First-principles data

We ran r2SCAN+rVV10 on tetragonal Al1 Ga1 Hg1 Se4 (#82) and found that its ΔE_hull is 3 meV/atom, its crystal binding energy relative to isolated atoms is 3.32 eV per atom, its crystal density is 5.69 g cm⁻³ and its spin-orbit-corrected formation energy per atom is -0.705 eV per atom.
We ran PET-OMat-S (machine-learned potential) on Mg4IrPtSi2 (P-6m2) and found that its volume is 17 Å³/atom.
When the (010) surface of MgNiSi (Pnma) (9.9 Å film) is calculated with HSE12s, the calculated Eg is 0.0 eV.
When hexagonal Si3 Zn1 Zr5 (#193) is calculated with r2SCAN meta-GGA, the ε″ (interband, 3 eV) is 14 and the ε″ (interband, 5 eV) is 11.
We ran r2SCAN meta-GGA on orthorhombic Lu1 Zn2 (#74) and found that its elastic constant C11 is 168 GPa, its elastic constant C12 is 40.3 GPa, its elastic constant C13 is 50.4 GPa, its elastic constant C22 is 141 GPa, its elastic constant C23 is 50.5 GPa and its elastic constant C33 is 144 GPa.
We ran rVV10 on monoclinic C2H8N4O3 (#14) (at 1 GPa) (remark: without LO-TO splitting) and found that its maximum zone-center phonon frequency (no LO-TO splitting) is 3404 cm^-1.
When monoclinic Co1 O6 P2 (#15) is calculated with r2SCAN+U, the isochoric specific heat capacity (298 K) is 0.656 J/g·K.
When monoclinic Ba3 Mo1 O9 Y2 (#15) is calculated with r2SCAN meta-GGA, the ΔE_hull is 0.0 meV/atom, the crystal binding energy relative to isolated atoms is 6.23 eV per atom and the crystal density is 5.96 g cm⁻³.
We ran r2SCAN+rVV10 on orthorhombic Ac2 Cs1 Li1 Se4 (#63) and found that its avg. Bader vol. (Cs) is 39.2 Å^3, its avg. Bader vol. (Li) is 3.8 Å^3, its avg. Bader vol. (Ac) is 26.3 Å^3 and its avg. Bader vol. (Se) is 42.8 Å^3.
When tetragonal Ag1 F5 Rb4 (#79) is calculated with r2SCAN meta-GGA, the electron mass m* in the basal (ab) plane is 0.60 m_0 and the electron m* (∥ c) is 0.58 m_0.
We ran r2SCAN+U on triclinic Bi1 Mn1 O5 V1 (#2) and found that its elastic constant C24 is 1.1 GPa, its elastic constant C25 is 12.1 GPa, its elastic constant C26 is 11.0 GPa, its elastic constant C34 is -11.8 GPa, its elastic constant C35 is 2.7 GPa and its elastic constant C36 is -8.0 GPa.
We ran r2SCAN meta-GGA on rhombohedral Ca2 Pd1 Zn3 (#166) (remark: metallic, and in good metals electrons carry most of the heat) and found that its electronic thermal conductivity κe at room temperature estimated using the Wiedemann-Franz law is 45 W/(m·K), its B/G is 2.22, its longitudinal sound velocity is 4.38 km/s, its shear-wave speed cs is 2.32 km/s, its average speed of sound is 2.59 km/s, its Debye characteristic temperature is 289 K and its minimum lattice thermal conductivity κ_min is 0.70 W/(m·K).
We ran r2SCAN meta-GGA on monoclinic Ac1 Al3 Eu1 O7 (#4) and found that its number of electrons in occupied 5d states per Eu atom is 0.8, its centre of gravity of the occupied Eu 5d states with respect to the top of the valence band is -6.36 eV, its number of electrons in occupied 4f states per Eu atom is 7.0, its centre of gravity of the occupied Eu 4f states with respect to the top of the valence band is -0.08 eV, its number of electrons in occupied 3p states per Al atom is 0.7 and its centre of gravity of the occupied Al 3p states with respect to the top of the valence band is -7.49 eV.
We ran r2SCAN meta-GGA on rhombohedral In2 Ti5 W3 (#166) and found that its E_form is -0.1 eV per atom.
When tetragonal Mg1 Pt3 Sr2 Zn4 (#115) is calculated with r2SCAN meta-GGA, the ρλ along the worst axis is 20.3 ×10⁻¹⁶ Ω m².
We ran r2SCAN meta-GGA on triclinic Co3 Fe1 Pd1 (#1) (P1 order) (remark: doubtful: it includes the strain energy of another functional's geometry) and found that its total-energy difference E − E(ordered Cm) is -14.41 meV/atom.
When an I-42d AgInS2(103)/I-42d AgGaS2(103) junction is calculated with r2SCAN+rVV10 (remark: not checked against measurements), the band offset VBM(AgInS2) − VBM(AgGaS2) is 0.03 eV and the band offset CBM(AgInS2) − CBM(AgGaS2) is -0.76 eV.
We ran r2SCAN meta-GGA on Sc3GaO6 (R-3) (at 600 K) and found that its a-axis lattice thermal conductivity is 6.5 W/(m·K), its b-axis lattice thermal conductivity is 6.5 W/(m·K) and its LTC along the c-axis is 5.9 W/(m·K).
We ran r2SCAN meta-GGA on a (001)-oriented surface of tetragonal C4 Nb1 Ti4 (#87) (top layer C4 Nb1 Ti4, then C4 Nb1 Ti4) and found that its shift of the outer Ti atoms toward the vacuum, relative to the slab midplane is -0.07 Å, its shift of the outer C atoms toward the vacuum, relative to the slab midplane is 0.07 Å and its shift of the outer Nb atoms toward the vacuum, relative to the slab midplane is -0.17 Å.
When monoclinic O7 Sn11 Ti3 (#12) is calculated with r2SCAN meta-GGA, the magnetization M is 0.0 Bohr magnetons per atom.
When tetragonal Mn2 Si1 Ti1 (#123) is calculated with r2SCAN+SOC, the mL(Ti) with spins along the c direction is -0.010 Bohr magnetons and the mL(Ti) with spins along the a direction is -0.010 Bohr magnetons.
We ran SevenNet-0 (machine-learned potential) on orthorhombic O2 Si1 (#62) and found that its volume is 9 Å³/atom. When O2 Si1 (P3221) is measured, the volume is 13.03 Å³/atom (diffraction).
We ran r2SCAN meta-GGA on orthorhombic Fe3 Ga4 Hf2 (#69) and found that its ħω_p is 3.79 eV, its r.m.s. Fermi speed is 4.96 ×10⁵ m/s, its product of resistivity and mean free path is 18.2 ×10⁻¹⁶ Ω m², its minimum plasma energy ħω_p is 3.04 eV, its ħω_p (max) is 4.15 eV and its best-axis ρλ is 15.5 ×10⁻¹⁶ Ω m².
We ran DFT (PBEsol) on trigonal C2 Hf1 Ti2 (#156) (at 5 GPa) and found that its volume is 13 Å³/atom.